Computed values

Task: estimate the r²SCAN result for BiRh$_{2}$La$_{2}$ (P6$_{3}$/mmc).
Answer: mass density 8.33 g/cm3, cohesive energy 4.97 eV atom⁻¹ and DOS at the Fermi level 1.097 per eV per atom

Q: What does r2SCAN+rVV10 give for Hg2AsCl (Pmma)?
A: The mass density is 7.35 g/cm3 and the cohesive energy is 1.81 eV atom⁻¹.

Q: What does r2SCAN+rVV10 give for HfTiN2Cl2 (P21/m)?
A: The mass density is 5.00 g/cm3, the ΔE vs. competing phases is 33 meV atom⁻¹ and the cohesive energy is 5.98 eV atom⁻¹.

Task: estimate the PBE0@PBE result for rock-salt AlN.
Answer: calculated direct band gap 7.827 eV
In experiments on AlN (F-43m), the smallest direct gap is 5.93 eV (film, spectroscopic ellipsometry).

Task: estimate the r2SCAN+rVV10 result for BiLaO$_{2}$Te (C2/m).
Answer: average volume per atom 21.0 Å³/atom

Q: What does r2SCAN+rVV10 give for Cu$_{5}$K$_{2}$Te$_{5}$ (Cmcm)?
A: The mass density is 5.70 g/cm3, the ΔE vs. competing phases is -2 meV atom⁻¹, the cohesive energy is 3.34 eV atom⁻¹ and the DOS at the Fermi level is 0.19 per eV per atom.

Task: estimate the PBEsol result for TaMo2 (P-3m1).
Answer: elastic constant C$_{13}$ 201.1 GPa, elastic constant C$_{33}$ 352.4 GPa, elastic constant C$_{44}$ 122.3 GPa, direction-averaged Drude plasma frequency 7.700 eV, free-carrier plasma energy in the ab plane 7.572 eV and Drude plasma frequency for light polarized along c 7.948 eV

Task: estimate the PBEsol result for zinc-blende CdS (ε$_{biax}$ = +4.5% in the (001) plane) (remark: without LO-TO splitting).
Answer: ω$_{max}$(Γ) 231 cm-1
Experiment gives CdS (F-43m) a highest zone-centre phonon of 246 cm⁻¹ (film, 4.1 nm, 100 K, in situ resonant Raman).